Task: estimate the GGA-PBEsol result for tetragonal KLi2SbS4 (space group I-42m, no. 121) (remark: without LO-TO splitting).
Answer: highest optical phonon frequency at Γ 373 cm^-1

Q: What does SOGGA give for C20H16Br4FeS8Se8 (space group P-1) (+1% uniaxial strain along [010])?
A: The density of states N(E) averaged over approximately EF ± 0.4 eV is 0.128 states/eV per atom, the degree of spin polarisation around EF is -43.46 % and the maximum local spin moment is 3.611 Bohr magnetons.

Task: estimate the r2SCAN + SOC result for monoclinic cesium persulfate (Cs2S2O8) (space group P21/c, no. 14).
Answer: energy separation of the spin-split valence bands 0.00 meV, coefficient α of the SOC-induced valence-band spin splitting 0.00 eV Å, conduction-band spin splitting Δc 0.00 meV and conduction-band spin-splitting coefficient α 0.00 eV Å

Task: estimate the EAM (force field) result for tetragonal Fe7Co9 (space group I4/mmm, no. 139).
Answer: Voigt–Reuss–Hill shear modulus 42.33 GPa, polycrystalline Young's modulus (Hill) 115.9 GPa, C11 159.6 GPa, C12 143.3 GPa, C13 138.7 GPa and C33 169.1 GPa

Task: estimate the G0W0 with the Bethe-Salpeter equation (from r2SCAN) result for monoclinic C16H10N2 (space group P21/c, no. 14).
Answer: lowest direct excitonic transition energy from G₀W₀ and the Bethe–Salpeter equation 1.97 eV, computed excitonic binding energy entering the optical bandgap 1.78 eV and binding energy of the lowest-lying singlet exciton with one-shot GW energies 1.78 eV

Q: What does PBEsol+D3 give for tetragonal Cd2AsBr (space group I-42d, no. 122)?
A: The volume is 29 Å3/atom.

Task: estimate the r2SCAN+rVV10 shifted to the HSE06 gap result for monoclinic Zn3Te2Se (space group Cc, no. 9).
Answer: computed offset of the absorption onset above the band gap 0.07 eV, direct absorption edge (α = 10 μm⁻¹) 3.38 eV, direct optical absorption coefficient α at λ = 589 nm 0.00 per μm and limiting efficiency of a 0.5-micrometre-thick solar cell based on the direct absorption spectrum 15.8 %

Q: What does r2SCAN + SOC give for electrons in KSmTe2 (space group R-3m)?
A: The maximum PF/τ at 300 K is 13 ×10¹⁰ W/(m K² s), the maximum PF/τ at 600 K is 36 ×10¹⁰ W/(m K² s) and the maximum PF/τ at 900 K is 63 ×10¹⁰ W/(m K² s).

Q: What does r²SCAN give for tetragonal yttrium tantalate (YTaO4) (space group P-4m2, no. 115) (at a pressure of 2.5 GPa) (remark: without LO-TO splitting)?
A: The highest optical phonon frequency at Γ is 686 cm^-1.
Experiment gives YTaO4 (C2/c) at ambient pressure a highest zone-centre phonon of 825 cm⁻¹ (powder, Raman at room temperature).

Q: What does r2SCAN+rVV10 with HSE06 band edges give for S-site Cl (Cl_S) in B1 barium sulfide (growth conditions giving the lowest defect formation energy)?
A: The ΔHf (EF = E_VBM + Eg/2) is -1.29 eV.

Task: estimate the r2SCAN+rVV10 result for monoclinic Cu3CdCl8 (space group C2/m, no. 12).
Answer: hole eff. mass (b direction) 0.85 m_e

Task: estimate the DD-RSH-CAM result for interstitial H (H_i) in chalcopyrite magnesium silicon phosphide (space group I-42d, no. 122).
Answer: (+/-) CTL above the VBM 1.73 eV and (+/-) CTL below the CBM 0.45 eV

Task: estimate the r²SCAN result for Y5Cu2Sb (space group I4/mcm).
Answer: volume 25 Å3/atom

Q: What does TM give for tetragonal AgCd (space group P4/mmm, no. 123)?
A: The volume is 18 Å3/atom.
In the lab, AgCd (Pm-3m) shows a volume of 18.46 Å³/atom (diffraction).

Q: What does SevenNet-l3i5 (machine-learned potential) give for cubic Ni4SnSiO8 (space group F-43m, no. 216) (at a pressure of 2 GPa)?
A: The lowest zone-centre optic mode frequency (negative when imaginary) is 123.1 cm^-1.

Q: What does r²SCAN give for rhombohedral Ta6C3N (space group R3, no. 146)?
A: The shear modulus G is 141 GPa, the E is 367 GPa, the lateral contraction ratio ν is 0.30, the crystal density is 14.9 g cm⁻³, the K is 302 GPa and the universal elastic anisotropy index is 0.13.

Q: What does r²SCAN give for tetragonal SrTa2Ir2 (space group I4/mmm, no. 139)?
A: The volume is 21 Å3/atom.

Task: estimate the GGA-PBEsol result for tetragonal Sc2Ti2GaGe (space group P4/nmm, no. 129) ((2+2) SL).
Answer: R at 589 nm 52.51 %, n(589 nm) 3.149, k at 589 nm 3.051, n(193 nm) 1.883 and k at 193 nm 2.411

Task: estimate the r²SCAN result for rhombohedral CaFe12B6 (space group R-3m, no. 166).
Answer: abs(CQ) for B 0.901 MHz and highest-frequency B NQR line 0.469 MHz

Q: What does r2SCAN+U give for monoclinic K2NpO2Br4 (space group C2/m, no. 12)?
A: The modulus of the Np atomic spin moment with SO coupling is 0.75 Bohr magnetons.

Q: What does GGA-PBEsol give for Ti2N (space group R-3m)?
A: The lowest zone-centre optic mode frequency (negative when imaginary) is 231.9 cm^-1.

Task: estimate the r2SCAN+rVV10 result for tetragonal BaRh4Al4 (space group P4/nmm, no. 129).
Answer: net spin moment 0.0 μB/atom

Task: estimate the r²SCAN result for tetragonal BaPbCl4 (space group P4/mmm, no. 123).
Answer: mh* (harmonic average over directions) 1.507 m_e, Voigt–Reuss–Hill shear modulus 12.21 GPa, polycrystalline Young's modulus (Hill) 33.03 GPa, C11 53.90 GPa and C12 33.79 GPa

Q: What does r2SCAN+rVV10 give for triclinic C10H13ClN3O3P (space group P-1, no. 2)?
A: The shortest H–N distance is 1.04 Å, the shortest C–H distance is 1.08 Å, the shortest C–N distance is 1.32 Å, the dNN(C–C) is 1.38 Å, the shortest C–O distance is 1.46 Å and the shortest P–O distance is 1.48 Å.